{"compound": "wolframite-type InVO4", "space_group": "P2/c, no. 13", "method": "DFT-PBEsol", "average volume per atom [A^3/atom]": 11, "observed": "InVO4 (Cmcm): volume = 13.53 Å³/atom (diffraction)"}
{"compound": "MnMoN2", "space_group": "P63/mmc", "method": "DFT-r2SCAN", "pressure derivative of the band gap [meV/GPa]": 4.1, "calculated band-gap deformation potential dE_g/d ln V [eV]": -1.07, "log-log slope of magnetic moment versus volume": 0.32, "B [GPa]": 259}
{"compound": "GaSi2Se", "space_group": "P3m1", "method": "DFT-HSE06", "calculated Eg^dir [eV]": 1.67}
{"compound": "Ca8Mn6Ti2O23", "space_group": "Pmm2, no. 25", "method": "r2SCAN+U", "density of states at the Fermi level [per eV per atom]": 0.035}